Simulation summary

gallium(III) selenide (space group P3̄m1, No. 164) by r²SCAN+rVV10 → exfoliation energy 19.2 meV/Å²
PHF₂ (space group P2₁2₁2₁, No. 19) by DFT (r2SCAN) → r2SCAN gap without the coupling 3.40 eV
Pd₃CuZn₂ (space group P4/mmm, No. 123) by DFT (r2SCAN) → volume 14 Å³ per atom
HfTa₃Nb₂C₆ (space group P3m1, No. 156) by revTPSS → volume 11 Å³ per atom
SrAgF6 (space group P-1) by DFT (r2SCAN) → elastic constant (C44) 34.6 GPa, elastic constant (C55) 37.8 GPa, elastic constant (C66) 24.4 GPa, elastic constant (C14) 9.7 GPa, elastic constant (C15) -4.2 GPa, elastic constant (C16) -2.3 GPa
CoNi₄Al₅ (space group P4/mmm, No. 123) by DFT (r2SCAN) → bulk modulus 177 GPa
KLuO₂ (space group R3̄m, No. 166), at 300 kelvin by DFT (r2SCAN) → frequency below which heat is carried (50%) 90 cm-1, frequency below which heat is carried (90%) 157 cm-1
C₁₃H₈O₃S (space group C2/c, No. 15) by r²SCAN+rVV10 shifted to the HSE06 gap → refractive index at long wavelengths 1.91, electronic permittivity 3.63, refractive index at 589 nm 1.98, birefringence at long wavelengths 0.476, birefringence at 589 nm 0.566, Abbe number 15
VNi₆Al (space group P4/mmm, No. 123), compare: mixture by BEEF-vdW → formation energy in BEEF-vdW -0.354 eV per atom, spread of the formation energy over BEEF-vdW's ensemble 0.030 eV per atom, spread of the energy above the mixture of its competing phases 1 meV per atom, share of the ensemble in which it lies below the mixture of its competing phases 100 %
Ag2ZrTe3 (space group C2/m), start: r²SCAN by GW (G₀W₀@r²SCAN) → calculated band gap 0.9 eV
Cu₂ZnSnSe₄(100)/Bi₂OS₂(001) interface by r²SCAN+rVV10 → work of separation 0.277 J/m², shortest distance across 2.20 Å, interface dipole 0.407 eV
LiPbF₅ (space group C2/c, No. 15) by hybrid DFT (HSE06) → calculated least direct gap 5.13 eV
HgAsP (space group P3m1, No. 156) by DFT (PBEsol) (remark: doubtful) → lattice constant c 7.146 Å
Ba₄SrAl₅Ge (space group P6̄m2, No. 187) by DFT (r2SCAN) → shear modulus 21.6 GPa, Young's modulus 53.5 GPa, Poisson ratio 0.24, density 4.16 g/cm³, hydrostatic bulk modulus 33.7 GPa, universal anisotropy index 0.02
Ni₅Ru (space group Cmmm, No. 65) by DFT (r2SCAN) → Curie temperature 1110 K, mean field temperature 1450 K, Curie Weiss temperature 1420 K, magnon bandwidth 1190 meV
VPd₂Zn (space group P4/mmm, No. 123) by DFT (PBEsol) → formation energy -0.4 eV per atom
(112̄0) ordered Cd₀.₂Zn₀.₈Se₀.₈Te₀.₂ surface (space group R3m, No. 160), 4.1 Å thick layer by DFT (PBEsol) → calculated band gap 2.3 eV
NbP(001)/Nd₂O₂Se(0001) interface by r²SCAN+rVV10 → shortest distance across 2.07 Å
LaY₃Se₄ (space group Pm3̄m, No. 221) by PET-OMAD-S (machine-learned potential) → volume 24 Å³ per atom
CaCuP2O7 (space group P21/c) by B3LYP (remark: of the electrons alone, at long wavelengths) → refractive index 1.68, birefringence 0.0740
ordered Sc₀.₇₅Ga₀.₂₅N (space group Pmmm, No. 47) by DFT (PBEsol) → bulk modulus 213 GPa
HfTe₅(010)/Bi₄O₇(100) interface, lattice match 2 by r²SCAN+rVV10 → shortest distance across 1.89 Å, interface dipole -1.38 eV
Tm2OS2 (space group P21/c) by DFT (r2SCAN) → elastic constant (C11) 163 GPa, elastic constant (C12) 72.2 GPa, elastic constant (C13) 61.2 GPa, elastic constant (C22) 177 GPa, elastic constant (C23) 89.4 GPa, elastic constant (C33) 164 GPa
kesterite CZTS by DFT (PBEsol) → formation energy -0.5 eV per atom; vs experimental value: formation enthalpy -468 kJ/mol (at 298 K, by reaction calorimetry from simple sulphides)
KIn₅S₈ (space group C2/m, No. 12) by DFT (r2SCAN) (remark: has imaginary modes) → most imaginary phonon frequency -48 cm-1, highest phonon frequency 368 cm-1, highest longitudinal phonon frequency at gamma 368 cm-1
ZnTlInSnP4 (space group I-4) by hybrid DFT (HSE06) → formation energy -0.2 eV per atom
Sr2HoRuO6 (space group P21/c) by DFT (r2SCAN) → Curie Weiss temperature without 4f moments -209 K
Nd₂Mn₃Cu₉P₇ (space group P6̄, No. 174) by DFT (r2SCAN) → electrons per atom (filled shells, Nd 5d) 2.4, band centre from the Fermi level (filled shells, Nd 5d) -3.98 eV, electrons per atom (filled shells, Mn 3d) 5.6, band centre from the Fermi level (filled shells, Mn 3d) -3.56 eV, electrons per atom (filled shells, Cu 3d) 9.7, band centre from the Fermi level (filled shells, Cu 3d) -3.89 eV
Cu6OF11 (space group P1) by DFT (r2SCAN) → energy above hull 38 meV/atom, cohesive energy 3.68 eV/atom, density 5.01 g/cm³
Sr₂NiRhIn₄ (space group Amm2, No. 38) by DFT (r2SCAN) → bulk modulus 53 GPa
La₃Zn₄Ge₄ (space group C2/m, No. 12) by DFT (r2SCAN) → mean interband ε2 from 800 to 2500 nm 25
ordered Cu₃Sn₀.₅Ge₀.₅ (space group P6̄m2, No. 187) by DFT (r2SCAN) → electrons per atom (filled shells, Cu 3d) 9.8, band centre from the Fermi level (filled shells, Cu 3d) -3.36 eV, electrons per atom (filled shells, Sn 5s) 1.5, band centre from the Fermi level (filled shells, Sn 5s) -8.30 eV, electrons per atom (filled shells, Sn 5p) 3.4, band centre from the Fermi level (filled shells, Sn 5p) -4.12 eV